Crystal; Space group; Case; measured; Method; Remark; Result
BaNb2O6; Pbam, No. 55; O_i; -; HSE; -; "transition level above valence band (+2/0) 1.30 eV; transition level below conduction band (+2/0) 2.78 eV; transition level above valence band (0/-2) 2.21 eV; transition level below conduction band (0/-2) 1.87 eV"
Sr8PtBi5; I-4, No. 82; -; -; r²SCAN+rVV10; -; "shear modulus 14 GPa; Young's modulus 36 GPa"
TiSn2; Fddd, No. 70; same cell size and shape as MoSn2; -; HSE; -; density of states within about 0.4 eV of the Fermi level 0.491 states/eV per atom
Zr2TiGeO8; Cmmm, No. 65; (010) surface plane, slab thickness = 10.0 Å; -; HSE; -; "mean distance to the nearest neighbour 1.925 Å; distance between the film's outermost nuclei 9.061 Å; shortest distance between two atoms 1.805 Å"
CaBiO3; R3, No. 146; p-type conduction; -; HSE06+SOC; -; "highest power factor over relaxation time (300 K) 28 ×10¹⁰ W/(m K² s); highest power factor over relaxation time (600 K) 44 ×10¹⁰ W/(m K² s); highest power factor over relaxation time (900 K) 51 ×10¹⁰ W/(m K² s)"
TaNb2MoAs4; Pmm2; -; -; r²SCAN; -; formation energy -0.62 eV per atom
AgNCO; Cmcm, No. 63; -; optical gap 4.0 eV (optical); SCAN+rVV10; doubtful: it relaxed to a cell whose proportions differ from the given one's by over 8%; calculated band gap 2.07 eV
Zr5TaSb2; I4/mcm, No. 140; -; -; r²SCAN; -; "shear modulus 55.0 GPa; Young's modulus 141 GPa; Poisson ratio 0.28; density 8.18 g/cm³; hydrostatic bulk modulus 109 GPa; universal anisotropy index 0.72"
SrCuAlTe3; P2_1/m, No. 11; -; -; r²SCAN+rVV10; -; elastic constant (C46) 2.4 GPa
La2Ir3PdSb4; P-4m2; -; -; r²SCAN; -; "colour CIELAB (L*) 69; colour CIELAB (a*) -1; colour CIELAB (b*) 1; colour CIELAB (C*) 1"
InGa3S4; P2_1/m, No. 11; temperature: 300; -; HSE; -; lattice thermal conductivity along c at 300 K by the Boltzmann equation in HSE06 2.48 W/(m K)
Mg2Al2Se4S; P-3m1, No. 164; -; -; an optimally tuned hybrid (PBE-based); -; "tuned share of exact exchange at short range 40.4 %; spread of the Wannier function that it's tuned on 2.21 Å²"